Calculated properties

Task: estimate the r²SCAN+U result for K2MnPO3F4 (space group P21/c).
Answer: elastic constant C46 0.5 GPa

Task: estimate the r²SCAN+rVV10 result for La6AsP3Se2 (space group No. 12).
Answer: elastic constant C11 172 GPa, elastic constant C12 27.4 GPa, elastic constant C13 32.7 GPa, elastic constant C22 134 GPa, elastic constant C23 69.8 GPa and elastic constant C33 128 GPa

Task: estimate the r²SCAN+rVV10 result for Tl3AsSe3 (space group No. 160).
Answer: elastic constant C11 34.1 GPa, elastic constant C12 18.5 GPa, elastic constant C13 21.3 GPa, elastic constant C33 35.1 GPa, elastic constant C44 8.4 GPa and elastic constant C14 1.2 GPa
As measured, it has a C11 of 33.9 GPa (acoustic velocity), a C33 of 37.2 GPa (acoustic velocity) and a C44 of 8.15 GPa (acoustic velocity).

Q: What does DFT (r2SCAN) give for BaIrIn (space group No. 12)?
A: The elastic constant C46 is 6.2 GPa.